- tetragonal CaCu2F12 in P-4m2: r2SCAN+rVV10 ab-plane effective electron mass 1.6 m0, electron m* (∥ c) 0.53 m0
- monoclinic La4Bi2N2Se in C2/m: HSE06 calculated E_g^SOC 0.00 eV
- monoclinic AmMo2O7F in P2/c: r2SCAN magnitude of m_s(Am) with SOC 5.04 Bohr magnetons
- rhombohedral Hf2SbS in R3m: HSE06 DOS within ~0.2 eV of E_F 0.508 states/eV per atom, mean magnitude of the group velocity on the Fermi surface 5.644 10⁵ m/s
- trigonal ordered Ba0.5Ca0.5AgAs in P-3m1: PBEsol formation energy from the elements -0.8 eV per atom
- ZrTaNb3 in Cmcm: r2SCAN small-sphere absorption in water over the 400–700 nm range 16 μm²/μm³, small-sphere absorption in water over the 700–1350 nm range 3.4 μm²/μm³
- chalcopyrite Ga0.5Al0.5As in I-42d: HSE06 + SOC 900 K thermoelectric power (TEP) without doping -257 uV/K
- LaCu2InSi in P4/nmm: r2SCAN n(In 5s) per atom summed over filled states 1.1, centre of gravity of the occupied In 5s states with respect to the Fermi energy -5.68 eV, n(In 5p) per atom summed over filled states 2.4, centre of gravity of the occupied In 5p states with respect to the Fermi energy -2.85 eV, n(Si 3p) per atom summed over filled states 3.3, centre of gravity of the occupied Si 3p states with respect to the Fermi energy -2.79 eV
- Ba4IrSn in C2/c: r2SCAN average volume of barium atoms by Bader partitioning 35.8 Å³, average volume of iridium atoms by Bader partitioning 34.8 Å³, average volume of tin atoms by Bader partitioning 61.5 Å³
- cubic LiYPdGe in F-43m: r2SCAN V/N 17 Å³ per atom
- trigonal Fe2Ni in P-3m1: r2SCAN n(Fe 3d) per atom summed over filled states 6.7, centre of gravity of the occupied Fe 3d states with respect to the Fermi energy -2.79 eV, n(Ni 3d) per atom summed over filled states 8.7, centre of gravity of the occupied Ni 3d states with respect to the Fermi energy -2.79 eV
- orthorhombic lithium nickel oxide in Pmmn: r2SCAN+U V/N 8 Å³ per atom
- orthorhombic ZrRh2 in Pnma: r2SCAN modulus of rigidity (G) 57.6 GPa, Young's modulus 158 GPa, Poisson's ratio (μ) 0.37, density 10.2 g/cm3, hydrostatic bulk modulus 203 GPa, universal anisotropy factor A_U 0.27
- monoclinic BaIn2Sn8 in C2/m: r2SCAN real dielectric function ε_1(633 nm) -17, imaginary part of the dielectric constant at a wavelength of 633 nm 29
- V2TaGe6 in C222, on the lattice of Hf2TaGe6: AM05 DOS within ~0.2 eV of E_F 0.597 states/eV per atom
- 3R-MoSeS in R3m: r2SCAN+rVV10 n(Mo 4d) per atom summed over filled states 5.2, occupied Mo 4d band centre relative to the VBM -3.40 eV, n(Se 4p) per atom summed over filled states 4.2, occupied Se 4p band centre relative to the VBM -3.74 eV, n(S 3p) per atom summed over filled states 4.3, occupied S 3p band centre relative to the VBM -3.91 eV
- cubic SmScHgTl in F-43m, neutral vacant Sm site, Sm-rich: r2SCAN ΔE_f without atomic relaxation 2.02 eV, net magnetic moment change without the 4f contribution -2.1 Bohr magnetons
- thortveitite-type indium disilicate, antisite Si on the In sublattice, in the growth that favours it most: r2SCAN with HSE06 band edges (remark: further charges may be stable) energy of defect formation with the Fermi level at the gap centre 1.50 eV
- Ca3Pt4Al4 in I-43m: r2SCAN elastic modulus c11 124 GPa, elastic modulus c12 70.3 GPa, elastic modulus c44 16.9 GPa
- monoclinic ordered AuTe0.5S0.5 in Cm: HSE06 + SOC electrical conductivity per relaxation time σ/τ of the undoped material in its most conductive direction at 300 K 7.7 ×10¹⁸ per Ω m s, electrical conductivity per relaxation time σ/τ of the undoped material in its most conductive direction at 600 K 13 ×10¹⁸ per Ω m s, electrical conductivity per relaxation time σ/τ of the undoped material in its most conductive direction at 900 K 21 ×10¹⁸ per Ω m s, σ_2/τ (undoped, 300 K) 6.5 ×10¹⁸ per Ω m s, σ_2/τ (undoped, 600 K) 12 ×10¹⁸ per Ω m s, σ_2/τ (undoped, 900 K) 19 ×10¹⁸ per Ω m s
- Nd2CdGe2 in P4/mbm, neutral Nd vacancy, Nd-rich: r2SCAN E_form 3.8 eV
- orthorhombic Sc3MgAg in Cmcm: r2SCAN closest Sc–Ag contact distance 2.98 Å, closest Sc–Mg contact distance 3.00 Å
- rhombohedral ZnGa4As4S in R3m: GW (G0W0@r2SCAN) calculated energy gap 1.6 eV
- α-aluminum fluoride in R-3c: r2SCAN incompressibility 47 GPa [measured: bulk modulus 53.06 GPa (powder, 295 K, diamond-anvil X-ray diffraction)]
- tetragonal CuIn3Sb2Te2 in P-4m2: r2SCAN lattice parameter a 4.546 Å, c-axis lattice parameter 12.69 Å, density 5.742 g/cm3, average nearest-neighbor distance 2.741 Å, shortest Cu–neighbor distance in the first coordination shell 2.617 Å, distance from Cu to its farthest first-shell neighbor 2.617 Å
- orthorhombic NaU2O2Br6 in Immm: r2SCAN+rVV10 conduction-band effective mass 39.00 m0
- MgAg2Ga8 in C2/m: r2SCAN interband contribution to ε_2 at 3 eV 14, interband contribution to ε_2 at 5 eV 3.3
- rhombohedral Y2SeF4 in R-3m: r2SCAN V_zz(Y) 2.33 ×10²¹ V/m², quadrupole asymmetry parameter for yttrium 0.00, V_zz(Se) -0.47 ×10²¹ V/m², quadrupole asymmetry parameter for selenium 0.00
- MgRh2 in Cm: r2SCAN width of the photon-energy range with hyperbolic dispersion 0.00 eV, average interband ε₂ between 800 and 2500 nm 62
- rhombohedral lithium bifluoride in R-3m: r2SCAN average volume of lithium atoms by Bader partitioning 2.9 Å³, average volume of hydrogen atoms by Bader partitioning 0.9 Å³, average volume of fluorine atoms by Bader partitioning 14.7 Å³
- Mg3ZnSe4 in Amm2, -1% biaxial strain in the (010) plane: PBEsol lowest zone-centre optic mode frequency (negative when imaginary) 19.31 cm^-1, ⟨ε_∞⟩ 5.064, orientationally averaged refractive index in the long-wavelength limit 2.250
- rhombohedral NaLi2BiI6 in R3: HSE06+BSE binding energy E_bind of the lowest momentum-direct exciton 0.689 eV, optical gap (lowest bright exciton) 2.812 eV, n(589 nm) with excitonic effects 2.594